DFT results

HSE06 + spin-orbit coupling gives electrons in příbramite (CuSbSe2) (Pnma) a Seebeck coefficient α for a doping density of 1e+18/cm³ at 900 K of -679 μV/K, a Seebeck coefficient α for a doping density of 1e+19/cm³ at 900 K of -524 μV/K, a Seebeck coefficient α for a doping density of 1e+20/cm³ at 900 K of -328 μV/K and a Seebeck coefficient α for a doping density of 1e+21/cm³ at 900 K of -140 μV/K.
r2SCAN+rVV10 gives triclinic C18H6F10 (#2) an effective mass of electrons of 2.70 m_e.
r²SCAN gives LaY5Sc2O12 (P1) (at 3 GPa) a computed direct gap Eg,dir of 5.101 eV.
r2SCAN shifted to the HSE06 gap gives monoclinic SrNb3O7N (#8) an index of refraction at 589 nm along a principal axis tilted 19° from a of 2.25, a refractive index along the b axis at 589 nm of 2.29 and a n(589 nm) at 20° from c of 2.34.
r²SCAN predicts that orthorhombic Sr2MnSb2 (#62) has a Curie–Weiss temperature of -558 K.
r2SCAN+rVV10 shifted to the HSE06 gap predicts that orthorhombic Bi5Nb3O15 (#30) has an index of refraction along a at a wavelength of 589 nm of 2.38, a refractive index along the b axis at 589 nm of 2.43 and a refractive index n in the crystallographic c direction at λ = 589 nm of 2.37.
r2SCAN+U gives cubic Sr4Ti3NbO12 (#229) a minimum titanium–oxygen bond distance d_min of 1.97 Å, a minimum niobium–oxygen bond distance d_min of 1.98 Å and a minimum strontium–oxygen bond distance d_min of 2.79 Å.
SOGGA predicts that Hg3BeSeTe3 (Pmm2) has a bulk modulus B of 49 GPa.
HSE gives RbNaGeF6 (P312) a computed electronic band gap of 8.49 eV.
rMS-RPBEl gives monoclinic Hf2WTiO8 (#5) an electronic DOS in a window of about ±0.4 eV centered on the Fermi energy of 0.506 states/eV per atom and a highest spin moment of any atom of 0.001 Bohr magnetons.
HSE predicts that a Ba_K center in rhombohedral K3Au3Sb2 (#166) (site 6c at 0 0 0.42) (remark: further charges may be stable) has a charge-state transition level (+/0) referenced to the VBM of 1.38 eV and a charge-state transition level (+/0) under the CBM of 0.01 eV.
r²SCAN gives monoclinic rubidium orthoborate (#14) a minimum boron–oxygen bond distance d_min of 1.39 Å and a minimum rubidium–oxygen bond distance d_min of 2.74 Å.
r²SCAN predicts that rhombohedral ordered Hf1.5Zr1.5Al (#155) has an elastic stiffness constant C11 of 179 GPa, an elastic stiffness constant C12 of 64.4 GPa, an elastic stiffness constant C13 of 72.7 GPa, an elastic stiffness constant C33 of 172 GPa, an elastic stiffness constant C44 of 65.6 GPa and an elastic stiffness constant C14 of 11.0 GPa.
SevenNet-l3i5 (machine-learned potential) gives TaNb3Ni4Ga4 (P-43m) a transverse sound velocity vt of the polycrystalline aggregate of 1.729 km s⁻¹ and a Debye temperature from elastic wave velocities of 233.4 K.
r2SCAN+U predicts that monoclinic Na2FeF5 (#15) has a constant-volume specific heat capacity at 298 K of 0.872 J g⁻¹ K⁻¹.
HSE predicts that tetragonal RbK2P (#123) (P4/mmm order with 33% unlike pairs) has a computed electronic band gap of 0.00 eV.
r²SCAN gives monoclinic magnesium ultraphosphate (#14) an αe of 2.09, a binding energy of the electron polaron of 185 meV, an electron polaron mass of 0.84 m_e, a hole Fröhlich parameter αh of 9.55 and a mean polar LO phonon energy of 87 meV.
r2SCAN + spin-orbit coupling gives RbNa2LaBr6 (R3) a VB spin splitting of 0.00 meV and a spin splitting of the conduction band of 3 meV.
HSE predicts that an Ag_i center in Al2HfO5 glass (mean over sites) (remark: this method missed its lab check; a learned potential made the glass; often inside a band) has an ε_vert(+2→+3) − E_VBM of -0.67 eV, a vertical transition level (+2 → +3), depth below the conduction band minimum of 6.45 eV, an ε_vert(+1→+2) − E_VBM of -0.20 eV and a vertical transition level (+1 → +2), depth below the conduction band minimum of 5.98 eV.
r2SCAN+rVV10 shifted to the HSE06 gap predicts that tetragonal Cs2PtO2 (#139) has an index of refraction at 589 nm for light polarized perpendicular to the c-axis of 1.86 and a refractive index n in the crystallographic c direction at λ = 589 nm of 2.29.
r²SCAN gives hexagonal MgHfGa (#194) a magnesium electric field gradient (Vzz) of 1.40 ×10²¹ V/m², an EFG asymmetry parameter η at the Mg site of 0.00, a Mg quadrupolar coupling magnitude of 6.76 MHz, a frequency of the uppermost Mg NQR line of 2.03 MHz, a hafnium electric field gradient (Vzz) of -32.4 ×10²¹ V/m² and an EFG asymmetry parameter η at the Hf site of 0.00.
optB88-vdW predicts that cubic palladium diantimonide (#225) has an electronic DOS in a window of about ±0.2 eV centered on the Fermi energy of 0.338 states/eV per atom and an average vF of 7.020 10⁵ m/s.
r²SCAN predicts that orthorhombic LaCoGa4 (#51) has a Re(ε) at 633 nm of 0.68 and an imaginary part of the dielectric constant at a wavelength of 633 nm of 32.
r2SCAN+U gives La2CoMnO6 (R-3) (at 300 K) a percentage ratio of third-order to harmonic forces under classical thermal sampling of 14, a four-phonon scattering as a percentage of all scattering of heat-carrying phonons of 19 and a Wigner coherence term as a percentage of total κL of 17.
r2SCAN+rVV10 gives monoclinic SrZrGeO5 (#15) a crystallographic density Dx of 4.93 g cm⁻³, a decomposition energy ΔEd (compound minus competing phases) of -2 meV/atom and a cohesion energy of 6.31 eV/atom.
PBEsol+DMFT gives orthorhombic TaNbSi (#69) a largest screened d-shell local moment in the paramagnetic phase of 0.076 Bohr magnetons, a highest instantaneous on-site magnetic moment of the d electrons of 1.727 Bohr magnetons and a quasiparticle mass renormalization of 1.053.
rVV10 predicts that a sheet of rhombohedral TiZrTaSe6 (#146) (2 layers) has a cleavage energy of 0.47 J/m².
r²SCAN predicts that La3ScMg2 (P4/mmm) has a rigidity modulus of 18.7 GPa, an E-modulus of 47.5 GPa, a Poisson's ratio ν of 0.27, a crystallographic density Dx of 4.48 g cm⁻³, a B of 34.5 GPa and a universal anisotropy index A^U of 2.9.
r²SCAN predicts that a dilute Ga solute in Heusler Co2MnSi (#225) (remark: it replaces Si) has an E_sol at the solubility limit of -0.05 eV and a volume change ΔV of 1.8 Å³ per solute atom.
GGA-PBEsol predicts that zinc-blende Si0.5Ge0.5 (+1.5% uniaxial strain along [110]) (remark: without LO-TO splitting) has a maximum zone-center phonon frequency (no LO-TO splitting) of 406 1/cm. Experiment gives Si0.5Ge0.5 (diamond-type random alloy, Fd-3m) a highest zone-centre phonon of 490 cm⁻¹ (film, 300 K, Raman scattering).
r2SCAN+rVV10 predicts that tetragonal TiNb2Ru3 (#123) has an electronic DOS in a window of about ±0.4 eV centered on the Fermi energy of 0.840 states/eV per atom.
r²SCAN predicts that monoclinic NaY(NH2)4 (#9) has a sodium electric field gradient (Vzz) of -1.18 ×10²¹ V/m², an EFG asymmetry parameter η at the Na site of 0.52, a Na quadrupolar coupling magnitude of 2.96 MHz, a frequency of the uppermost Na NQR line of 1.55 MHz, an yttrium electric field gradient (Vzz) of 2.86 ×10²¹ V/m² and an EFG asymmetry parameter η at the Y site of 0.96.